First-principles data

| Crystal | Space group | Case | Theory | Remark | Result | expt. |
|---|---|---|---|---|---|---|
| Ca$_4$Pd$_2$Ag$_5$ | No. 10 | - | r²SCAN | - | bulk modulus K 55 GPa | - |
| Mn$_2$NiPd$_6$ | No. 69 | - | r2SCAN+SOC | - | magnetic anisotropy constant K 0.38 MJ/m³; magnetic anisotropy energy (MAE) 0.10 meV per magnetic atom | - |
| HfTi$_5$Fe$_4$ | No. 123 | - | r²SCAN | - | Hf 5d PDOS per atom integrated over occupied states 3.4; Hf 5d-band center vs. E$_F$ (occupied states) -1.41 eV; Ti 3d PDOS per atom integrated over occupied states 2.9; Ti 3d-band center vs. E$_F$ (occupied states) -2.14 eV; Fe 3d PDOS per atom integrated over occupied states 7.0; Fe 3d-band center vs. E$_F$ (occupied states) -1.96 eV | - |
| Sb$_3$TeCl$_7$ | No. 8 | - | r2SCAN+rVV10 | - | mean atoms-in-molecules (AIM) basin volume for Sb 22.0 Å3; mean atoms-in-molecules (AIM) basin volume for Te 39.9 Å3; mean atoms-in-molecules (AIM) basin volume for Cl 33.4 Å3 | - |
| glassy (HfO$_2$)$_{0.677}$(SiO$_2$)$_{0.297}$(Al$_2$O$_3$)$_{0.026}$ | - | - | r²SCAN | a learned potential made the glass | static dielectric constant 13.756 | - |
| glassy Si$_{0.56}$La$_{0.36}$Al$_{0.08}$O$_{1.407}$N$_{0.248}$ | - | - | r2SCAN+rVV10 | a learned potential made the glass; this method failed its lab check; its conductivities tend to be low | AF thermal conductivity at 100 K 0.355 W/m·K; AF thermal conductivity at 150 K 0.479 W/m·K; AF thermal conductivity at 200 K 0.567 W/m·K; AF thermal conductivity at 250 K 0.631 W/m·K; AF thermal conductivity at 400 K 0.743 W/m·K; AF thermal conductivity at 500 K 0.783 W/m·K | - |
| Nb$_2$CTeS | No. 156 | - | r²SCAN | - | (1/ρ)(dρ/dT) at 300 K 0.38 % per K; volume resistivity at 77 K 19 μΩ cm; 300 K resistivity of a 8 nm line along the most conductive of the three axes 130 μΩ cm; current-weighted electron mean free path at 300 K 4.1 nm; Drude scattering time τ at 300 K 9.6 fs; electronic thermal conductivity from the Wiedemann–Franz law at 300 K 5.2 W/m·K | - |
| Y$_3$Ni | No. 62 | - | r²SCAN | - | formation enthalpy -0.20 eV atom⁻¹ | - |
| CaCuN | No. 131 | at a temperature of 300 K | r²SCAN | - | ω at 50% κ$_{ph}$ accumulation 121 cm-1; ω at 90% κ$_{ph}$ accumulation 236 cm-1 | - |
| double perovskite Sr$_2$YTaO$_6$ | - | - | r²SCAN | - | electron effective mass at 5° from the normal to the ab plane 0.86 m0; electron m* (∥ b) 0.88 m0; electron m* at 5° relative to the a axis 1.0 m0 | - |
| SrLaAgSe$_2$S | No. 63 | mobile electrons | HSE06+SOC | - | highest power factor normalised by the relaxation time at 300 K 3.9 ×10¹⁰ W/(m K² s); highest power factor normalised by the relaxation time at 600 K 12 ×10¹⁰ W/(m K² s); highest power factor normalised by the relaxation time at 900 K 22 ×10¹⁰ W/(m K² s) | - |
| MgTiCdGa | No. 47 | - | r²SCAN | - | volume 17.8 Å^3/atom | - |
| TaAg$_2$Al$_2$Ge | No. 139 | - | HSE06 | - | formation enthalpy -0.01 eV atom⁻¹ | - |
| Na$_3$AsS$_3$ | No. 198 | S-site vacancy | r2SCAN with HSE06 band edges | - | emission linewidth at 300 K for hole capture by the 0 charge state 0.49 eV | - |
| orthorhombic Sr$_2$Si | No. 62 | - | G₀W₀@r2SCAN, with spin-orbit coupling where it matters, at 300 K | - | m*$_{DOS}$ (holes, G0W0) 1.59 m0 | - |
| RbKAuP | Ama2 | - | HSE06 | - | volumetric mass density 4.825 g cm⁻³; mean nearest-neighbour (NN) spacing 2.895 Å; unit-cell parameter a 6.400 Å; b 7.500 Å; unit-cell parameter c 10.11 Å; Au–neighbour distance averaged over the 2 closest atoms 2.400 Å | - |
| AgMnInTe$_3$ | No. 8 | - | r2SCAN+rVV10 | - | Mn–Te nearest-neighbor distance 2.68 Å; Ag–Te nearest-neighbor distance 2.76 Å; In–Te nearest-neighbor distance 2.76 Å | - |
| cubic V$_3$Si | - | under uniaxial strain of -1% in the [110] direction | HSE06 | - | lowest ω$_{opt}$(Γ) (< 0 if imaginary) -97.71 cm-1 | - |
| PSI | P212121 | - | HSE06 | - | calculated E$_{gap}$ 2.92 eV | - |
| spinel CdCr$_2$Se$_4$ | No. 227 | - | LAK | - | longitudinal sound velocity 4.44 km/s; shear wave velocity 2.30 km/s; Debye temperature θ$_D$ 264 K | Debye temperature = 360 K (spinel, 90 K) |
| wurtzite-derived MgGeN$_2$ | - | N-site vacancy, under growth conditions most conducive to the defect, on the 4a site at (0.1, 0.14, 0.41) | r2SCAN with HSE06 band edges | - | defect formation energy of the +3 charge state for E$_F$ at the valence band edge -1.30 eV; defect formation energy of the +2 charge state for E$_F$ at the valence band edge -0.89 eV; defect formation energy of the +1 charge state for E$_F$ at the valence band edge -0.36 eV; defect formation energy of the 0 charge state for E$_F$ at the valence band edge 2.40 eV; defect formation energy of the -1 charge state for E$_F$ at the valence band edge 5.74 eV | - |
| α-quartz SiO2 | P3221 | C on Si's site next to interstitial O | r²SCAN | - | binding energy E$_b$ (C$_{\mathrm{Si}}^{×}$ + O$_{\mathrm{i}}^{•}$ → (C$_{\mathrm{Si}}$-O$_{\mathrm{i}}$)$^{•}$, > 0 is attractive) 1.82 eV; binding energy E$_b$ (C$_{\mathrm{Si}}^{×}$ + O$_{\mathrm{i}}^{×}$ → (C$_{\mathrm{Si}}$-O$_{\mathrm{i}}$)$^{×}$, > 0 is attractive) 1.16 eV | - |
| Cs$_2$KCo$_3$Se$_6$ | No. 12 | - | MACE-MPA-0 (machine-learned potential) | - | lowest ω$_{opt}$(Γ) (< 0 if imaginary) 45.28 cm-1 | - |
| InAl4N5 | Imm2 | -1% biaxial strain in the (001) plane | PBEsol | - | calculated E$_g$ (direct) 2.159 eV | Al0.8In0.2N (alloy, P63mc): band gap = 4.24 eV (film, along c, 300 K, spectroscopic ellipsometry) |